## ZrS (zirconium monosulfide) (space group P4/nmm, No. 129)
DFT-PBEsol results
heat of formation: -1.63 eV atom⁻¹

## Ga4Al6Sn (space group I4/mmm), wavelength: 633, thickness: 10
DFT-PBE results
plasma energy (minimum over polarisation directions): 7.64 eV
reflectivity at 633 nm: 93 %
localized surface plasmon resonance quality factor −ε1/ε2 at 633 nm: 3.67
L*: 97
CIELAB a*: 0.00
CIE b*: 0.00

## CrB-type ThCo
DFT-r2SCAN results
atomic volume: 20.4 Å³/atom
observed: volume = 21.16 Å³/atom (diffraction)

## ordered Bi2Se0.5S2.5 (space group Pm, No. 6), nanosheet, 1 layer
r2SCAN+D4 results
remark: doubtful
surface ionisation energy: 6.40 eV